According to DFT (r2SCAN), Hf3Ru2Cu [P4/mmm] has a volume of 16.8 Å³ per atom. According to DFT (r2SCAN), the (120) surface of NbFeSi2 [Pbam] has a surface energy of 2.16 J/m². According to r2SCAN+rVV10, Sc3Bi2Te [C2/m] has an elongation of the equilibrium shape of 1, a flatness of the equilibrium shape of 1, a mean surface energy of the equilibrium shape of 0.59 J/m², a formation energy of a 5 nm particle of -0.876 eV per atom and a sphericity of the equilibrium shape of 0.81. At the PBE0 level, fergusonite LaNbO4 [C2/c] shows a lattice constant a of 7.384 Å, a lattice constant b of 11.560 Å, a lattice constant c of 5.228 Å and a cell angle β of 131.56 degrees. When LaNbO4 (C2/c) is measured, a = 5.558, b = 11.529, c = 5.201 Å (monoclinic fergusonite, 300 K, I2/a setting, powder XRD, on the paper's own axes). According to r2SCAN+rVV10, Co3Cr4(PO4)6 [P-1] has a density of 4.02 g/cm³, an energy above competing phases of -11 meV/atom and a cohesive energy of 5.52 eV/atom. At the r2SCAN+rVV10, for its lowest face level, CsLiZn12Al2 [Amm2] shows a surface energy of 0.31 J/m² and a work function of 1.83 eV. According to DFT (r2SCAN), CeAc3N4 [Pmn21] has a calculated band gap with spin-orbit coupling of 0.00 eV. At the DFT (r2SCAN) level, the (120) surface of Cd3BeS4 [Pmn21] shows a surface energy of 0.46 J/m². According to DFT (r2SCAN), Sr3Al4Ge2 [P-62m] has a volume of 24.0 Å³ per atom. According to r2SCAN shifted to the HSE06 gap, SrLaAuO3 [Cmcm] has a refractive index at 589 nm (along a) of 2.14, a refractive index at 589 nm (along b) of 2.04 and a refractive index at 589 nm (along c) of 2.18. At the HSE06+D3 level, Ag2PdO2 [Immm] shows a calculated least direct gap of 2.33 eV, a density of 8.92 g/cm³ and an energy above competing phases of 31 meV/atom. At the hybrid DFT (HSE06) level, SrPt3O4 [Pm-3n] shows a calculated band gap with spin-orbit coupling of 0.00 eV. At the DFT (r2SCAN) level, the (11-1) surface of TiIr2 [C2/m] shows a work function of 4.24 eV. According to hybrid DFT (HSE06), Ti2CSb [P63/mmc] (remark: doubtful: it includes the strain energy of another functional's geometry) has an energy of formation of -0.80 eV per atom. According to DFT (r2SCAN), Sr2Li2HfSe5 [C2/m] has a volume of 24.5 Å³ per atom. According to DFT (r2SCAN), BaIrOsO6 [Imma] has a sizes of spin moments (with spin-orbit coupling, Ir) of 0.06 μB and a sizes of spin moments (with spin-orbit coupling, Os) of 0.56 μB. According to DFT (r2SCAN), Y3TaO7 [Cmcm] has an electron mass (along c) of 1.1 m_e, an electron mass (along b) of 2.5 m_e and an electron mass (along a) of 4.5 m_e. At the DFT (r2SCAN) level, Na2PbUS4 [P2/m] shows an electrons per atom (filled shells, S 3p) of 4.7 and a band centre from the valence band top (filled shells, S 3p) of -2.85 eV. At the r2SCAN+rVV10 level, Sr2ZnBiSb [Cmc21] shows an isochoric specific heat at 298 K of 0.213 J/(g K). At the DFT (r2SCAN) level, ErMoO4Cl [C2/m] shows a volume of 16.8 Å³ per atom. At the DFT (r2SCAN) level, wurtzite-stannite Cu2CdSiSe4 shows a density of 5.41 g/cm³, an energy above competing phases of -3 meV/atom and a cohesive energy of 3.43 eV/atom. At the DFT (r2SCAN) level, WFe4Ir [F-43m] shows a nearest neighbours (Fe–Fe) of 2.35 Å, a nearest neighbours (Fe–Ir) of 2.77 Å and a nearest neighbours (W–Fe) of 2.77 Å. At the DFT (r2SCAN) level, Cs2PtCl4 [P4/mmm] shows a r2SCAN gap without the coupling of 2.38 eV. According to DFT (r2SCAN), CaPt3P [P4/nmm] has a plasma energy (a) of 3.4 eV and a plasma energy (c) of 4.3 eV. At the r2SCAN+rVV10 level, C4H6CdO2S4 [C2/c] shows a mean phonon frequency (Cd) of 88 cm-1, a mean phonon frequency (H) of 1666 cm-1, a mean phonon frequency (C) of 754 cm-1, a mean phonon frequency (O) of 563 cm-1 and a mean phonon frequency (S) of 258 cm-1. At the DFT (r2SCAN) level, Mg3HfPt2 [Pmc21] shows a unscreened plasma energy of free electrons of 3.86 eV, a least unscreened plasma energy over polarisations of 2.84 eV, a lowest plasmon of 12.92 eV, a plasmonic quality −ε1/ε2 at 633 nm of 0.40, a sunlight absorbed by an opaque piece of 36 % and a daylight through a 10 nm film of 27 %. According to hybrid DFT (HSE06), a silicon-site vacancy in 3C-SiC (remark: v_Si can rearrange into a lower defect) has a net spin moment (charge -1) of 3 μB. At the r2SCAN+rVV10 level, zirconium(0001) (P63/mmc) on top of iron borate (0001) (R-3c) (remark: this method failed a lab check: work of separation) shows a work of separation of 2.87 J/m². At the DD-RSH-CAM level, a zinc-on-tungsten antisite defect in wurtzite-derived Zn3WN4 shows a transition level above valence band (+3/+2) of 0.37 eV, a transition level below conduction band (+3/+2) of 3.84 eV, a transition level above valence band (+2/+1) of 1.62 eV, a transition level below conduction band (+2/+1) of 2.59 eV, a transition level above valence band (-2/-3) of 2.49 eV and a transition level below conduction band (-2/-3) of 1.72 eV. According to r2SCAN+rVV10, KInTe2 [I4/mcm] has a volume of 33.9 Å³ per atom. Experimentally, it has a volume of 33.78 Å³/atom (296 K, diffraction). At the r2SCAN+rVV10 with HSE06 band edges level, Fm-3m MgO(100) on R3m GeTe(11-20) shows a valence offset (film less substrate) of -1.57 eV and a conduction offset (film less substrate) of 4.41 eV. According to HSE06 with spin–orbit coupling, electrons as charge carriers in YbMg2Sb2 [P-3m1] has a Seebeck coefficient at 300 K (doping 1e+18 per cm³) of -467 μV/K, a Seebeck coefficient at 300 K (doping 1e+19 per cm³) of -273 μV/K, a Seebeck coefficient at 300 K (doping 1e+20 per cm³) of -109 μV/K and a Seebeck coefficient at 300 K (doping 1e+21 per cm³) of -30 μV/K.